DFT results

r²SCAN+U gives monoclinic KIn2WF8 (C2/m) a W-projected spin moment magnitude from a calculation with spin-orbit coupling of 0.90 Bohr magnetons.

WC gives cubic Cd3GeN (Pm-3m) a mean atomic volume of 18.8 A^3/atom.

r²SCAN shifted to the HSE06 gap predicts that orthorhombic Sr4GaON3 (Pbca) has a calculated absorption onset energy minus bandgap of 0.62 eV, a threshold energy for direct absorption of 10 per micrometer of 3.39 eV, an α_dir(589 nm) of 0.00 per μm and an ideal PCE at 0.5 μm absorber thickness (direct transitions only) of 7.4 %.

TM predicts that tetragonal ScHf2Pt3 (P4/mmm) has a density of electronic states g(E) within roughly 0.2 eV on either side of the Fermi level of 0.785 states/eV per atom.

r²SCAN+U+rVV10 predicts that monoclinic InCrF4 (C2/m) has a mean local plus induced spin moment per Cr atom of 3 Bohr magnetons.

PBEsol+SOC predicts that tetragonal gadolinium nickel borocarbide (I4/mmm) has a magnetization M of 1.16 μB per atom. Experimentally, it has a saturation moment per atom of 1.2 μB (single crystal, in a saturating field, 1.5 K, extraction magnetometry).

r²SCAN predicts that orthorhombic ErYMgS4 (Imma) has an energy separation between the two highest valence bands of 0.00 eV.

PBEsol gives tetragonal ordered CdS0.25Se0.25Te0.5 (P-42m) (+6.75% shear, axes [001] and [100]) a minimum optical phonon frequency ω_min at the Γ point (imaginary modes negative) of 37.65 cm^-1.